Calculated properties

Au1 Hf6 Sn2 (P-62m, No. 189); r²SCAN; permittivity at 633 nm (ε1) -0.20; permittivity at 633 nm (ε2) 23
Au1 Ba1 F1 Se1 (Cmme, No. 67); r²SCAN; electron Frohlich coupling 1.94; electron polaron binding 49 meV; electron polaron mass 0.76 m_e; hole Frohlich coupling 1.98; hole polaron binding 50 meV; hole polaron mass 0.74 m_e
Be1 Cd3 Te4 (I-42m, No. 121), at 300 kelvin; r2SCAN+rVV10; frequency below which heat is carried (50%) 25 cm-1; frequency below which heat is carried (90%) 62 cm-1
Mn6 N2 Sn1 Zn1 (P4/mmm, No. 123), +2% uniaxial deformation along [100]; GGA-PBEsol; volume 10.9 Å³ per atom
MoCo2B4 (Immm); r²SCAN; mean Bader charge (Mo) 1.10 e; mean Bader charge (Co) 0.26 e; mean Bader charge (B) -0.40 e
Sc4Ni2AlGe4 (C2/m); r²SCAN; resistivity times mean free path along worst axis 63.9 ×10⁻¹⁶ Ω m²
Rh1 Ru1 Sb2 Sr1 (I-4m2, No. 119); r²SCAN; mean Bader basin volume (Sr) 19.4 Å³; mean Bader basin volume (Ru) 21.0 Å³; mean Bader basin volume (Rh) 21.0 Å³; mean Bader basin volume (Sb) 26.2 Å³
Ga3 Rh4 Sn1 (I4/mmm, No. 139); r²SCAN; electrons per atom (filled shells, Rh 4d) 8.4; band centre from the Fermi level (filled shells, Rh 4d) -2.95 eV; electrons per atom (filled shells, Ga 4s) 1.0; band centre from the Fermi level (filled shells, Ga 4s) -7.92 eV; electrons per atom (filled shells, Ga 4p) 2.0; band centre from the Fermi level (filled shells, Ga 4p) -4.69 eV
Co1 Ge3 (I4₁/acd, No. 142); r²SCAN; formation energy 0.09 eV per atom
Cd1 Mg1 Se4 Zn2 (I-42m, No. 121), N substituting for Se; DD-RSH-CAM (remark: further charges may be stable); transition level above valence band (+1/0) 0.27 eV; transition level below conduction band (+1/0) 2.82 eV; transition level above valence band (0/-1) 0.64 eV; transition level below conduction band (0/-1) 2.45 eV
Au6 In1 Mg1 (P-6m2, No. 187); OFR2; formation energy -0.26 eV per atom
Br1 Cs1 F2 (R-3m, No. 166), -0.75% (0001) biaxial strain; MS0; volume 24.2 Å³ per atom
B2 Na2 O6 Ti1 (C2/m, No. 12); r²SCAN; quadrupole coupling size (Ti) 13.2 MHz; highest NQR line (Ti) 2.82 MHz; field gradient Vzz (B) 2.69 ×10²¹ V/m²; field gradient's asymmetry (B) 0.00; quadrupole coupling size (B) 2.64 MHz; highest NQR line (B) 1.32 MHz
Nb1 Rh1 Si1 (Pnma, No. 62), neutral Si-on-Rh antisite, pure-element reservoirs, 24-atom supercell; r²SCAN; formation energy 2.02 eV
Al8 Fe4 La1 (I4/mmm, No. 139); r²SCAN; rms displacement at 298 K (La, c) 0.072 Å; rms displacement at 298 K (La, perpendicular to c) 0.065 Å; rms displacement at 298 K (Fe, c) 0.065 Å; rms displacement at 298 K (Fe, perpendicular to c) 0.067 Å; rms displacement at 298 K (Al, c) 0.080 Å; rms displacement at 298 K (Al, perpendicular to c) 0.076 Å
Co3 Ir4 Sb1 (P4/mmm, No. 123); r²SCAN; largest atomic moment 2.27 μB; magnetisation 0.36 T; size of the spin polarisation at Fermi level 24 %; lead of parallel spins over the best other order -65 meV per magnetic atom
Mg1 O2 Zn1 (C2/m, No. 12), -2% uniaxial deformation along [010]; r²SCAN; volume 9.4 Å³ per atom
Ca1 Ga1 In1 (P6₃mc, No. 186); r²SCAN; mean Bader charge (Ca) 1.33 e; mean Bader charge (In) -0.56 e; mean Bader charge (Ga) -0.78 e
4H-silicon carbide (P6₃mc, No. 186), migration of the Ga_Si–Vac_Si pair, -1 charge state, unpaired electrons: 2; HSE06; migration barrier (within the (0 0 1) plane) 5.45 eV; top of the highest hop in which the guest moves 4.48 eV
beta-tellurium trioxide, -0.8% (10-10) biaxial strain; LDA; volume 11.2 Å³ per atom; vs measured: unstrained TeO3 (R-3c): volume = 11.35 Å³/atom (diffraction)
C₁₅H₁₈N₂O₂S (P-1, No. 2); r2SCAN+rVV10; volume 8.8 Å³ per atom
Co1 O2 S2 Sr2 Zn1 (P3m1, No. 156); r²SCAN; mean spins with what they induce (Co) 3 μB
Y8GeBi3Te4 (R-3m); r2SCAN+rVV10; volume 29.4 Å³ per atom
Mo3 Nb2 Ta1 (P4mm, No. 99); PET-OMat-S (machine-learned potential); shear modulus (Hill average) 66.07 GPa; Young's modulus (Hill average) 179.7 GPa; elastic constant C11 348.1 GPa; elastic constant C12 151.4 GPa; elastic constant C13 150.4 GPa; elastic constant C33 324.0 GPa